1. CsFe2SnBr8 in P1: r2SCAN+U+rVV10 calculated least direct gap 1.39 eV, calculated band gap with spin-orbit coupling 1.31 eV
2. TlAuThTe3 in Cmcm: HSE06 hybrid DFT calculated least direct gap 1.54 eV, calculated band gap with spin-orbit coupling 1.37 eV, calculated least direct gap with spin-orbit coupling 1.44 eV
3. CsAlMo2O8 in P-3m1: HSE06 hybrid DFT calculated least direct gap 5.42 eV, calculated band gap with spin-orbit coupling 5.42 eV
4. RbGeTaS5 in P-1: HSE06 hybrid DFT calculated least direct gap 1.65 eV, calculated band gap with spin-orbit coupling 1.63 eV, calculated least direct gap with spin-orbit coupling 1.63 eV [observed: band gap = 1.92 eV (triclinic)]
5. AmGeF7 in P2_1: HSE06 hybrid DFT calculated least direct gap 3.66 eV
6. SrSiP2 in C2/c: HSE06 hybrid DFT calculated least direct gap 1.60 eV, calculated band gap with spin-orbit coupling 1.56 eV
7. C18H26N4O12Zn in P-1: HSE06 hybrid DFT calculated least direct gap 4.46 eV, calculated band gap with spin-orbit coupling 4.46 eV
8. BaPbSe2 in C2/c: HSEsol calculated least direct gap 2.17 eV, density 6.38 g/cm³, energy above competing phases 15 meV/atom
9. ZrGeO3 in R-3: HSE06+D3 calculated least direct gap 3.69 eV, density 4.66 g/cm³, energy above competing phases 309 meV/atom
10. Li4RuIrO6 in C2: HSE06 hybrid DFT calculated least direct gap 1.14 eV
11. SnS in Pnma: HSE06+D3 calculated least direct gap 1.21 eV, density 5.43 g/cm³, energy above competing phases -101 meV/atom [observed: smallest direct gap = 1.3 eV (orthorhombic, approximate), density = 5.08 g/cm³ (288 to 298 K)]
12. Sr3SiO5 in I4/mcm: HSE06 hybrid DFT calculated least direct gap 5.59 eV
13. Ba3Ag2Te4 in C2/m: HSE06 hybrid DFT calculated least direct gap 2.28 eV, calculated band gap with spin-orbit coupling 1.79 eV, calculated least direct gap with spin-orbit coupling 2.06 eV
14. CsLiHfSe3 in Cmcm: HSE06 hybrid DFT calculated least direct gap 1.94 eV, calculated band gap with spin-orbit coupling 1.76 eV, calculated least direct gap with spin-orbit coupling 1.82 eV
15. Al(OH)2Cl·2H2O in C2/c: GW (G₀W₀@r2SCAN) calculated least direct gap 9.11 eV, quasiparticle weight at valence top 0.82, quasiparticle weight at conduction bottom 0.88
16. Li2AgF4 in P2_1/c: HSE06 hybrid DFT calculated least direct gap 3.41 eV, calculated band gap with spin-orbit coupling 2.87 eV
17. cubic Ag2WO4: PBE0 calculated least direct gap 4.10 eV [observed: band gap = 3.21 eV (powder, diffuse reflectance)]
18. Sr4CaFe2O6S2 in P-4m2: HSE06 hybrid DFT calculated least direct gap 3.72 eV
19. Rb3SmP2S8 in P2_1: HSE06 hybrid DFT (remark: 4f levels left out) calculated least direct gap 3.15 eV
20. KBa2Ta3O10 in P4/mmm: HSE06 hybrid DFT calculated least direct gap 3.86 eV, calculated band gap with spin-orbit coupling 3.47 eV, calculated least direct gap with spin-orbit coupling 3.77 eV [observed: KBa2Ta3O10 (phase not stated): band gap = 3.5 eV (powder)]
21. RbHg2O2 in P-1: HSE06 hybrid DFT calculated least direct gap 2.78 eV, calculated band gap with spin-orbit coupling 2.53 eV, calculated least direct gap with spin-orbit coupling 2.77 eV
22. Cs2NaZrOF5 in I4mm: r2SCAN meta-GGA calculated least direct gap 5.50 eV
23. (NH4)2PaF7 in P2_1/c: r2SCAN+rVV10 calculated least direct gap 4.68 eV, calculated band gap with spin-orbit coupling 4.30 eV
24. Ba2CdSeO6 in Fm-3m: HSE06 hybrid DFT calculated least direct gap 1.80 eV, calculated band gap with spin-orbit coupling 1.80 eV, density 6.88 g/cm³, energy above competing phases 66 meV/atom
25. BaSrMgWO6 in F-43m: HSE06 hybrid DFT calculated least direct gap 4.41 eV
26. Na2NiCoO4 in P2/m: HSE06 hybrid DFT calculated least direct gap 1.88 eV
27. Ti3VO8 in C222: HSE06 hybrid DFT calculated least direct gap 2.84 eV
28. Sc3Ga5O12 in Ia-3d: HSE06 hybrid DFT calculated least direct gap 5.45 eV, calculated band gap with spin-orbit coupling 5.45 eV, density 5.26 g/cm³, energy above competing phases 58 meV/atom
29. C16H20CuMo6N6O22 in P-1: HSE06 hybrid DFT calculated least direct gap 3.82 eV
30. Cs2YPuS4 in P2/m: HSE06 hybrid DFT calculated least direct gap 1.90 eV
31. Rb2YUSe4 in P2/m: HSE06 hybrid DFT calculated least direct gap 0.94 eV
32. Ba4B11O20F in Cmc2_1: vdW-DF3-opt2 calculated least direct gap 4.90 eV